Simulation summary

| crystal | symmetry | case | theory | calculated band gap [eV] | experiment |
|---|---|---|---|---|---|
| Dion–Jacobson CsBa<sub>2</sub>Nb<sub>3</sub>O<sub>10</sub> | - | - | r2SCAN meta-GGA | 1.9 | optical gap = 3.25 eV (with about 10% of Ba₃Nb₅O₁₅ in the sample, at an unstated temperature, by diffuse reflectance, on a powder) |
| La<sub>2</sub>VO<sub>5</sub> (lanthanum vanadium oxide) | I4<sub>1</sub>/amd | - | r2SCAN+U | 1.1 | - |
| YNi2GeAs | I4mm | on the lattice of YNi2GeP | HSE06 hybrid DFT | 0.0 | - |
| Ti<sub>4</sub>Cr<sub>2</sub>Si<sub>5</sub> (titanium chromium silicide) | Ibam | - | r2SCAN meta-GGA | 0.0 | - |
| Ru-Ni-Cu-Al compound RuNi<sub>2</sub>Cu<sub>2</sub>Al<sub>5</sub> | Amm2 | - | DFT-LDA | 0.0 | - |
| CaCu<sub>2</sub>SiTe<sub>3</sub>S | Cm | - | HSE06 hybrid DFT | 1.8 | - |
| C11H10Cl2N2NiO | P-1 | - | HSE06 hybrid DFT | 2.6 | - |
| Sc<sub>8</sub>C<sub>2</sub>O | C2/m | - | HSE06 hybrid DFT | 0.0 | - |